Crystal & Symmetry & System & Theory & Remark & Result & expt. \\
\hline
CaCuMgSe$_{4}$V & P1 & - & r²SCAN & - & formation energy -1.2 eV/atom & - \\
Ga2CrVO6 & R3 & - & r²SCAN+U & - & isochoric specific heat capacity (298 K) 0.542 J/(g K) & - \\
CdTe & - & Te-on-Cd antisite defect & DD-RSH-CAM & further charges may be stable & zero-phonon energy for electron capture at a centre of charge +1 1.29 eV; relaxation energy for electron capture in charge state +1 0.44 eV; ⟨ħω⟩ (e⁻ capture, initial q = +1) 14 meV; classical CC-diagram barrier to nonradiative electron trapping by a defect of charge +1 0.42 eV; PL peak position for radiative electron capture by the +1 charge state 0.85 eV; emission linewidth at room temperature for electron capture by the +1 charge state 0.36 eV & - \\
Ga$_{2}$Sc$_{2}$Zn & C2/m & - & r²SCAN & - & formation energy -0.6 eV/atom & - \\
Co$_{8}$W & I4/mmm & - & GAM & - & theoretical band gap 0.0 eV & - \\
Ag$_{3}$Cl$_{7}$Mn & Cm & - & r²SCAN+U+rVV10 & - & resistivity–mean free path product along the worst axis 174 ×10⁻¹⁶ Ω m²; current spin polarisation P 93 % & - \\
Zr3Cu2Zn9 & Immm & - & r²SCAN & - & volume-specific absorption cross-section σ$_{abs}$/V of a small sphere in H₂O (400–700 nm) 18 μm²/μm³; volume-specific absorption cross-section σ$_{abs}$/V of a small sphere in H₂O (700–1350 nm) 5.5 μm²/μm³ & - \\
Ba$_{3}$O$_{11}$Te$_{4}$ & P-1 & - & r²SCAN+rVV10 & - & modulus of elasticity in shear 19 GPa; Young modulus 50 GPa & - \\
face-centered cubic Ru & - & - & r²SCAN-L & - & V/N 14 Å³/atom & Ru (P63/mmc): volume 13.57 Å³/atom (diffraction) \\
AsOF & P21 & - & LDA & doubtful: it relaxed to a cell whose proportions differ from the given one's by over 8% & theoretical band gap 3.1 eV & - \\
IrRuSnZn & F-43m & - & r²SCAN & - & total DOS at the Fermi energy calculated with SOC 0.26 per eV per atom & - \\
Li4(O2)3 & Cc & (110) surface, ending in 2 Li over O & r²SCAN & - & work function 4.5 eV & - \\
agricolaite (C$_{3}$K$_{4}$O$_{11}$U) & - & - & r²SCAN & - & K$_{0}$ 33 GPa & - \\
C$_{10}$H$_{8}$O$_{5}$ & P-1 & - & r²SCAN+rVV10 & - & average Bader charge of C 0.31 e; average Bader charge of H 0.40 e; average Bader charge of O -1.25 e & - \\
HoMg(100) (Pm-3m) deposited on MoS$_{2}$(0001) (P6$_{3}$/mmc) & - & - & r²SCAN+rVV10 with HSE06 band edges & this method failed a lab check: a barrier's change between two metals on one substrate; 4f levels left out & barrier height Φ$_{Bn}$ 0.53 eV; barrier height Φ$_{Bp}$ 0.92 eV & - \\
ordered BaGe$_{1.5}$Si$_{0.5}$ & Fmmm & - & r²SCAN & elastically unstable & C44 33.6 GPa; C55 -12.6 GPa; C66 29.9 GPa & - \\
Bi$_{5}$SeSr$_{8}$ & I-4 & - & r²SCAN+rVV10 & - & resistivity–mean free path product along the worst axis 62.9 ×10⁻¹⁶ Ω m² & - \\
MoSe$_{3}$TeW & P-3m1 & Bi substitutional on Te, site fraction 1/8 & r²SCAN+rVV10 & - & ΔE$_{sub}$ 1.6 eV & - \\
ordered Sn$_{0.4}$Ge$_{0.2}$Si$_{0.4}$ & R-3m & - & MS2 & - & theoretical band gap 0.0 eV & - \\
Hf2Ti2N4SO & Amm2 & - & PBEsol & - & formation energy -1.7 eV/atom & - \\
AsBiOS$_{2}$ & P4/nmm & same cell size and shape as BiSbOS$_{2}$ & HSE06+D3(BJ) & - & theoretical band gap 1.0 eV & - \\
Y2MgSn2 & Immm & - & r²SCAN & - & resistivity–mean free path product along the worst axis 41.1 ×10⁻¹⁶ Ω m²; current spin polarisation P -3 % & - \\
Mg2Al4Si5O18 & P1 & - & r²SCAN shifted to the HSE06 gap & - & direct-transition absorption onset at α = 1 × 10⁴ cm⁻¹ 7.37 eV; theoretical absorption threshold measured from the band-gap energy 1.10 eV; direct-transition absorption onset at α = 10 × 10⁴ cm⁻¹ 8.61 eV; optical absorption coefficient for vertical transitions at a wavelength of 589 nm 0.00 per μm; photovoltaic efficiency limit of a 0.5 μm film from direct optical transitions 0.0 % & - \\
CsNi$_{2}$O$_{4}$Rb$_{3}$ & Amm2 & - & SevenNet-l3i5 (machine-learned potential) & without LO-TO splitting & highest-frequency Γ mode without LO–TO splitting 815 1/cm & - \\
BaCuPdSr & R3m & - & r²SCAN+rVV10 & - & average Bader charge of Ba 0.94 e; average Bader charge of Sr 0.83 e; average Bader charge of Pd -1.22 e; average Bader charge of Cu -0.55 e & - \\
monoclinic O$_{3}$Y$_{2}$ & C2/m & conduction electrons & HSE06 with spin–orbit coupling & - & S (600 K, doping 1e+18 cm⁻³) -606 μV K⁻¹; S (600 K, doping 1e+19 cm⁻³) -408 μV K⁻¹; S (600 K, doping 1e+20 cm⁻³) -220 μV K⁻¹; S (600 K, doping 1e+21 cm⁻³) -83 μV K⁻¹ & - \\
Mn$_{3}$O$_{8}$Ti & P6$_{3}$mc & - & r²SCAN+U & - & Mn-site V$_{zz}$ -1.74 ×10²¹ V/m²; asymmetry parameter of the electric field gradient at Mn 0.98; absolute value of the nuclear quadrupole coupling constant of manganese 13.9 MHz; highest nuclear quadrupole resonance frequency of manganese 3.68 MHz; Ti-site V$_{zz}$ -1.76 ×10²¹ V/m²; asymmetry parameter of the electric field gradient at Ti 0.00 & - \\
AsF$_{3}$GaH$_{2}$O$_{4}$Rb & C2/c & hole transport & r²SCAN with spin–orbit coupling & The holes are so heavy that they may hop rather than move in bands, which the calculation assumes & S (600 K, doping 1e+18 cm⁻³) 830 μV K⁻¹; S (600 K, doping 1e+19 cm⁻³) 632 μV K⁻¹; S (600 K, doping 1e+20 cm⁻³) 433 μV K⁻¹; S (600 K, doping 1e+21 cm⁻³) 234 μV K⁻¹ & - \\
Ag$_{2}$SiTe$_{3}$ & Cc & - & r²SCAN+rVV10 shifted to the HSE06 gap & - & theoretical absorption threshold measured from the band-gap energy 0.12 eV; direct-transition absorption onset at α = 10 × 10⁴ cm⁻¹ 1.62 eV; optical absorption coefficient for vertical transitions at a wavelength of 589 nm 17 per μm; photovoltaic efficiency limit of a 0.5 μm film from direct optical transitions 30.1 % & - \\
As$_{2}$C$_{4}$F$_{16}$N$_{2}$S$_{6}$ & P-1 & - & r²SCAN+rVV10 & - & effective mass of electrons at an angle of 24° to [011] 1.7 m₀; effective mass of electrons at an angle of 9° to [01−1] 5.8 m₀ & - \\
Pb$_{3}$Se$_{2}$Te & Imm2 & same cell size and shape as Hg$_{3}$Se$_{2}$Te & optB88-vdW & - & theoretical band gap 0.7 eV & - \\
Pb7Se4Te3 & Immm & - & r²SCAN & - & unit cell dimension a 4.468 Å; cell parameter along the b axis 6.355 Å; lattice parameter c 31.34 Å & - \\